First-principles data

According to PET-MAD-S 1.6 (machine-learned potential), KAgHfF6 [P312] has a GH of 8.34 GPa, a modulus of elasticity (Hill average) of 22.43 GPa, an elastic tensor component C11 of 49.40 GPa, an elastic tensor component C12 of 35.81 GPa, an elastic tensor component C13 of 19.55 GPa and an elastic tensor component C33 of 18.51 GPa.

According to PBEsol, monoclinic RaLi2GeTe3Se [#8] has a formation enthalpy of -0.89 eV/atom.

Measurements on K2EuSiSe5 (P21/c) find a band gap of 2.0 eV (monoclinic). At the HSE06 level, K2EuSiSe5 [P21/c] shows a calculated VBM–CBM gap of 1.94 eV.

At the a test of r2SCAN+U's magnetic order (no splitting calculated) level, monoclinic MoCu2O5 [#12] (remark: not an altermagnet) shows a mean altermagnetic spin-splitting energy calculated with the HSE06 hybrid functional of 0.000 eV.

According to r2SCAN, a (001) slab of orthorhombic ZrCaO3 has a surface ionization energy of 6.13 eV.

According to r2SCAN, tetragonal InTi2HfB [#123] has a Fermi-level density of states of 0.27 per eV per atom.

According to r2SCAN, InNb(PO4)2(SO4) [Cc] has a Nb quadrupolar coupling magnitude of 61.9 MHz, a highest nuclear quadrupole resonance frequency of niobium of 10.1 MHz, a main component Vzz of the EFG tensor at S of -2.79 ×10²¹ V/m², an asymmetry parameter of the electric field gradient at S of 0.48, a S quadrupolar coupling magnitude of 4.68 MHz and a highest nuclear quadrupole resonance frequency of sulfur of 2.43 MHz.

At the r2SCAN+D3(BJ) level, CH3F2NOS [P-1] (at 0.5 GPa) shows a calculated min. direct gap of 5.757 eV.

Measurements on Si (Cmcm) find a bulk modulus of 91 GPa (powder, synchrotron X-ray diffraction in a diamond anvil cell). At the r2SCAN level, open-framework Si (Si24) [#63] shows a calculated slope of the minimum direct gap vs. ln(V/V0) of 0.53 eV and a bulk modulus of elasticity of 91.3 GPa.

At the HSE06 level, a (101) slab of B11 AgTi [#129] (10.8 Å film) (remark: doubtful) shows an average DOS within approximately ±0.2 eV of the Fermi level of 0.450 states/eV per atom.

According to r2SCAN with spin–orbit coupling, mobile holes (h⁺) in orthorhombic GaInS3 [#36] has a Seebeck coefficient S at T = 600 K and doping concentration 1e+18 cm⁻³ of 746 μV/K, a Seebeck coefficient S at T = 600 K and doping concentration 1e+19 cm⁻³ of 548 μV/K, a Seebeck coefficient S at T = 600 K and doping concentration 1e+20 cm⁻³ of 351 μV/K and a Seebeck coefficient S at T = 600 K and doping concentration 1e+21 cm⁻³ of 166 μV/K.

At the r2SCAN level, orthorhombic HgNaPO4 [#63] shows a K0 of 77 GPa.

At the r2SCAN+rVV10 with HSE06 band edges level, cubic LaCd(100) deposited on tetragonal ZrO2(001) (remark: this method failed a lab check: a barrier's change between two metals on one substrate) shows an n-SBH of 0.67 eV and a p-SBH of 5.02 eV.

According to HSE06, tetragonal NiSr2SeO6 [#87] (remark: not the ground state) has a calculated VBM–CBM gap of 2.65 eV.

According to r2SCAN, monoclinic Zn5Pt2Sc4 [#10] has a shear modulus μ of 25.7 GPa, an elastic modulus of 69.9 GPa, a Poisson ratio (ν) of 0.36, a ρ_calc of 7.46 g/cm³, a bulk modulus of elasticity of 80.6 GPa and an AU of 4.0.

According to r2SCAN, tetragonal AgNi4Y2Ge3 [#115] has a volume of 16.2 Å³/atom.

According to r2SCAN, amorphous FeBP (atomic ratio Fe:B:P = 69:7:24) (remark: a learned potential made the glass; this method failed its lab check) has a κph at 300 K of 0.80 W/m·K.

According to r2SCAN+rVV10, SrLaAgTe3 [Pnma] has a mean Bader charge on silver atoms of -0.04 e, a mean Bader charge on strontium atoms of 1.50 e, a mean Bader charge on lanthanum atoms of 1.74 e and a mean Bader charge on tellurium atoms of -1.07 e.

At the r2SCAN level, monoclinic Bi4Au3Pd2 [#12] shows a formation enthalpy of -0.07 eV/atom.

At the r2SCAN level, Li2PdGa [F-43m] shows a plasma frequency ωp of 7.6 eV, a ⟨v_F²⟩^(1/2) of 0.94 ×10⁶ m/s, a N(EF) for both spins of 0.34 per eV per atom, an electron–phonon mass-enhancement parameter λ of 0.44, a λtr of 0.45 and a median phonon energy weighted by α_tr²F(ω)/ω of 13 meV.

According to LDA, TaSn3SSe7 [P3m1] has an average DOS within approximately ±0.4 eV of the Fermi level of 0.220 states/eV per atom.

As measured, Mo6ZrCs8O24 (C2/m) has a volume of 20.17 Å³/atom (diffraction). According to r2SCAN, monoclinic Mo6ZrCs8O24 [#12] has a volume of 20.6 Å³/atom.

At the HSE06 level, triclinic SrAl2Se4O12 [#2] shows a calculated VBM–CBM gap of 5.66 eV.

At the r2SCAN level, trigonal Bi2AcRb3O6 [#164] shows an electron effective mass m* of 0.96 m₀.

At the MACE-MPA-0 (machine-learned potential) level, trigonal Mn3Cd3Se4Te2 [#156] (remark: not the ground state) shows a K0 of 40 GPa.

At the r2SCAN+U+rVV10 level, monoclinic Cd2CuCs3Cl9 [#12] shows a distance between the nearest copper and chlorine atoms of 2.34 Å, a distance between the nearest cadmium and chlorine atoms of 2.52 Å and a distance between the nearest cesium and chlorine atoms of 3.46 Å.

According to r2SCAN, monoclinic CoAgSe4 [#10] has a Co 3d PDOS at EF (states/eV/Co atom) of 0.25, an Ag 4d PDOS at EF (states/eV/Ag atom) of 0.11 and a Se 4p PDOS at EF (states/eV/Se atom) of 0.20.

At the r2SCAN level, rhombohedral NbTiC2 [#166] shows a shear modulus μ of 208 GPa and an elastic modulus of 502 GPa.

At the r2SCAN+rVV10 shifted to the HSE06 gap level, CsVOCl4 [C2] shows a RI (long-wavelength limit) of 1.92, an optical permittivity ε_opt of 3.69, a RI at 589 nm of 2.04, an optical birefringence (λ → ∞) of 0.186, a birefringence (λ = 589 nm) of 0.314 and a threshold energy for direct absorption of 1 per micrometer of 2.63 eV.

At the r2SCAN level, orthorhombic Sn3AlBa [#63] shows an abs. cross section per particle volume (small sphere in water, 400–700 nm) of 12 μm²/μm³ and an abs. cross section per particle volume (small sphere in water, 700–1350 nm) of 4.0 μm²/μm³.

At the r2SCAN level, orthorhombic Nd3Ba3NaSi6O20 [#40] shows a formation enthalpy of -3.30 eV/atom.

In the lab, GaVCo2 (Fm-3m) shows a formation enthalpy of -113 kJ/mol (at 298 K, by direct synthesis calorimetry). According to MACE-MPA-0 (a learned potential that was trained on PBE), at its own relaxed structure and not DFT's, L21 GaVCo2 has a formation enthalpy of -0.30 eV/atom.